Reported measurements

C5H6ON10 (P-1, 44 atoms per cell, 170 K, diffraction) by measurement -> volume of the unit cell 419.2 Å³
CaZrO3 (Pnma, Z = 4, diffraction) by measurement -> volume of the unit cell 257.4 Å³
Fe3H16C4Se4N4 (C2/c, Z = 4, 90 K, diffraction) by measurement -> volume of the unit cell 1354 Å³
NbN (δ', anti-NiAs type, P63/mmc, 4 atoms per cell, 298 K) by measurement -> volume of the unit cell 42.33 Å³
SmCuTeS (Pbca, Z = 8, 153 K, diffraction) by measurement -> volume of the unit cell 715.4 Å³
Ni2TiIn (Cu2MnAl type, Fm-3m, Z = 4) by measurement -> volume of the unit cell 226.9 Å³
NaAgO (I-4m2, Z = 8, diffraction) by measurement -> volume of the unit cell 416.8 Å³
FeS2 (pyrite, Pa-3, Z = 4) by measurement -> volume of the unit cell 158.3 Å³
LiAg (β, CsCl type, Pm-3m, 2 atoms per cell, 298 K) by measurement -> volume of the unit cell 31.86 Å³
Mg2Ge (anti-fluorite, Fm-3m, Z = 4, 298 K) by measurement -> volume of the unit cell 260.8 Å³
Na3Zn4As3H12O19 (R3c, hexagonal axes, Z = 6, 298 K, diffraction) by measurement -> volume of the unit cell 2773 Å³
H6C4N2O (Fdd2, Z = 16, 293 K, diffraction) by measurement -> volume of the unit cell 1966 Å³
BaClF (P4/nmm, 6 atoms per cell, diffraction) by measurement -> volume of the unit cell 139.5 Å³
AgCl (rock salt, Fm-3m, 8 atoms per cell) by measurement -> volume of the unit cell 171.7 Å³
Li5ReN4 (Pmmn, 20 atoms per cell, 293 K, powder X-ray diffraction) by measurement -> volume of the unit cell 218.4 Å³
Tm5Re2O12 (C2/m, 38 atoms per cell, 293 K, diffraction) by measurement -> volume of the unit cell 500 Å³
Rb2GdGaSi4O12 (C2/c, 160 atoms per cell, 293 K, diffraction) by measurement -> volume of the unit cell 2465 Å³
HIO3 (P212121, Z = 4, diffraction) by measurement -> volume of the unit cell 251.8 Å³
NbTe4Cl4O (P-1, 40 atoms per cell, 200 K, diffraction) by measurement -> volume of the unit cell 1139 Å³
Gd2C3 (Pu2C3 type, cubic, I-43d, Z = 8) by measurement -> volume of the unit cell 576.4 Å³
KLi6IrO6 (stuffed α-Li6UO6 type, R-3m, hexagonal axes, 42 atoms per cell) by measurement -> volume of the unit cell 413 Å³
Ti3Co20B6 (Fm-3m, 116 atoms per cell, 298 K) by measurement -> volume of the unit cell 1166 Å³
SnS2 (berndtite-4H, P63mc, Z = 2) by measurement -> volume of the unit cell 136.1 Å³
NdCu3Ru4O12 (Im-3, Z = 2, 295 K, powder X-ray diffraction) by measurement -> volume of the unit cell 414.7 Å³
Zn4B6O13 (I-43m, Z = 2, 300 K, diffraction) by measurement -> volume of the unit cell 417.9 Å³
Cr2CdO4 (spinel, Fd-3m, Z = 8) by measurement -> volume of the unit cell 631.6 Å³
CaH2CO4 (P31, 72 atoms per cell, diffraction) by measurement -> volume of the unit cell 729.8 Å³
CdS (wurtzite, P63mc, 4 atoms per cell, 298 K) by measurement -> volume of the unit cell 99.93 Å³
Nb2Pb2Se4O15 (C2/c, 92 atoms per cell, 293 K, diffraction) by measurement -> volume of the unit cell 1421 Å³
Ca3Cu2(BrO2)2 (I4/mmm, Z = 2, powder X-ray diffraction) by measurement -> volume of the unit cell 352.9 Å³
La2O3 (cubic, Ia-3, Z = 16) by measurement -> volume of the unit cell 1466 Å³
ScPd2Pb (Fm-3m, 16 atoms per cell, powder X-ray diffraction) by measurement -> volume of the unit cell 291.4 Å³